cubic Laves phase YCo₂ (Fd3̄m) (+1.6% equibiaxial strain in (111)) was studied in PBEsol+DMFT, where its electronic heat capacity coefficient γ equals 12.675 mJ/(mol K²). Measurements on unstrained YCo2 (Fd-3m) find a Sommerfeld coefficient of 36.3 mJ/(mol K²).
C8H10N2 (P21/c) was studied in r²SCAN+rVV10, where its vibrational entropy (50 K) equals 22 J/(mol K), its vibrational entropy (100 K) equals 60 J/(mol K), its vibrational entropy (200 K) equals 126 J/(mol K), its vibrational entropy (298 K) equals 184 J/(mol K), its vibrational entropy (600 K) equals 340 J/(mol K) and its vibrational entropy (1000 K) equals 510 J/(mol K).
Within r²SCAN, SrFe₂Si₂ (I4/mmm) is found to have an energy above hull of 108 meV/atom, a cohesive energy of 4.35 eV/atom, a states at Fermi level of 0.34 per eV per atom, an unenhanced Sommerfeld coefficient of 4.05 mJ/(mol K²) and a density of 4.77 g/cm³.
Co₂NiAl (P4/mmm) was studied in PBEsol+DMFT, where its electronic heat capacity coefficient γ equals 53.96 mJ/(mol K²).
Within r²SCAN+rVV10, Ba3GdInS6 (R-3c) is found to have an isochoric heat capacity (50 K) of 91 J/(mol K), an isochoric heat capacity (100 K) of 180 J/(mol K), an isochoric heat capacity (200 K) of 242 J/(mol K), an isochoric heat capacity (298 K) of 258 J/(mol K), an isochoric heat capacity (600 K) of 271 J/(mol K) and an isochoric heat capacity (1000 K) of 273 J/(mol K).
amorphous W56N34B10 was studied in r²SCAN (remark: a learned potential made the glass), where its vibrational entropy at 300 K equals 2.91 k_B per atom and its zero-point energy equals 60.7 meV/atom.
RbCr₂HfO₈ (C2/m) was studied in r²SCAN+U, where its energy above hull equals 67 meV/atom, its states at Fermi level equals 0.24 per eV per atom, its unenhanced Sommerfeld coefficient equals 6.8 mJ/(mol K²), its density equals 3.91 g/cm³ and its formation energy with spin-orbit coupling equals -2.331 eV/atom.
SnHPO₃ (Cc) was studied in r²SCAN+rVV10, where its isochoric heat capacity (50 K) equals 24.0 J/(mol K), its isochoric heat capacity (100 K) equals 47.4 J/(mol K), its isochoric heat capacity (200 K) equals 75.0 J/(mol K), its isochoric heat capacity (298 K) equals 92.4 J/(mol K), its isochoric heat capacity (600 K) equals 121.8 J/(mol K) and its isochoric heat capacity (1000 K) equals 136.2 J/(mol K).
Within PET-OMAD-S (machine-learned potential), Ba₂RhNbO₆ (Fm3̄m) is found to have a lowest optical phonon at the zone centre (negative if imaginary) of 120.8 cm⁻¹, a mean linear thermal expansion coefficient at 300 K of 8.231 10⁻⁶/K, a mean Grüneisen parameter at 300 K of 1.657, a heat capacity at constant pressure at 300 K of 203.7 J/(mol K) and an entropy at 298.15 K of 219.8 J/(mol K).
Within PBEsol+DMFT, A15 V3Si (Pm-3n) is found to have an electronic heat capacity coefficient γ of 24.536 mJ/(mol K²). Measurements on it find a Sommerfeld coefficient of 55.2 mJ/(mol K²) (A15, normal state extrapolated to 0 K, specific heat).
Within r²SCAN, BaIrSnGe₂ (I4mm) is found to have an energy above hull of 25 meV/atom, a cohesive energy of 4.58 eV/atom, a states at Fermi level of 0.33 per eV per atom, an unenhanced Sommerfeld coefficient of 3.85 mJ/(mol K²), a density of 8.56 g/cm³ and a formation energy with spin-orbit coupling of -0.541 eV/atom.
Within r²SCAN, Ba₁₂RhPd₆ (R3̄) is found to have an energy above hull of 40 meV/atom, a cohesive energy of 3.28 eV/atom, a states at Fermi level of 0.70 per eV per atom, an unenhanced Sommerfeld coefficient of 31.3 mJ/(mol K²) and a density of 5.22 g/cm³.